Simulation summary

We ran PBEsol+D3 on a neutral Sb vacancy (site 2 of 2) in Al3PAsSb (C222) (72-atom cell) and found that its theoretical maximum gap around the Fermi energy is 0.788 eV and its theoretical occupied-unoccupied gap is 0.000 eV.
We ran HSE06 on the Bi$_\text{Ge}$[0] defect (next to 3 S) in Ge$_{2}$Bi$_{2}$STe$_{4}$ (No. 160) (36-atom supercell) and found that its theoretical maximum gap around the Fermi energy is 0.676 eV and its theoretical occupied-unoccupied gap is 0.000 eV.
We ran mBEEF on the Nb$_\text{Si}$ defect in Mg$_{2}$SiO$_{4}$ (No. 164) (1 in every 6 substituted) (remark: doubtful: the run may have ended in a false, metastable or unconverged electronic or spin state) and found that its theoretical maximum gap around the Fermi energy is 4.292 eV and its theoretical occupied-unoccupied gap is 0.000 eV. When undoped Mg2SiO4 (forsterite, Pnma) is measured, the band gap is 8.8 eV (298 K, approximate value).
When In4P3As (Pm) is calculated with HSE06, the theoretical maximum gap around the Fermi energy is 1.108 eV and the theoretical occupied-unoccupied gap is 1.108 eV.
We ran r²SCAN+D3(BJ) on a neutral O vacancy (site 3 of 4) in MgCu2P2O8 (C2) (52-atom cell) and found that its theoretical maximum gap around the Fermi energy is 2.661 eV and its theoretical occupied-unoccupied gap is 0.000 eV.
We ran r2SCAN on the Au$_\text{Y}$ defect (site 1 of 3) in monoclinic Y$_{2}$O$_{3}$ (No. 12) (doped with 16.7% gold) (remark: doubtful: the cells may differ in a second way, such as a distortion that only some of them made, so their differences needn't come from the stated change) and found that its theoretical maximum gap around the Fermi energy is 2.489 eV and its theoretical occupied-unoccupied gap is 2.489 eV. When undoped Y2O3 (cubic, Ia-3) is measured, the band gap is 5.6 eV.
When the Hf$_\text{Sc}$ defect in wolframite-type ScNbO$_{4}$ (No. 13) (1 in every 4 substituted) is calculated with RS-DDH, the theoretical maximum gap around the Fermi energy is 3.826 eV, the theoretical occupied-unoccupied gap is 1.135 eV, the total magnetization of the cell is 1 μB and the max. atomic spin moment m$_{s}$ is 0.515 μB. In the lab, ScNbO4 (P2/c) shows an optical gap of 4.8 eV (from a fit with excitons, not a Tauc plot, at room temperature, by diffuse reflectance, on a powder).
When hexagonal YGaO$_{3}$ (No. 185) is calculated with evGW0@r²SCAN, the theoretical maximum gap around the Fermi energy is 5.189 eV and the theoretical occupied-unoccupied gap is 5.189 eV.